DFT results

Within r2SCAN meta-GGA, hexagonal GdO3H3 in P63/m is found to have a largest atomic moment of 6.91 μB, a magnetisation of 0.00 T and a lead of parallel spins over the best other order of -1 meV per magnetic atom. Experimentally, it has a saturation moment per atom of 0.9986 μB (powder, in a saturating field, 2 K, SQUID magnetisation).
monoclinic Ti2Ni3Li4O9 in C2/m was studied in r2SCAN meta-GGA (remark: the magnetic order is undecided), where its largest atomic moment equals 1.62 μB, its magnetisation equals 0.45 T and its lead of parallel spins over the best other order equals 0.0 meV per magnetic atom.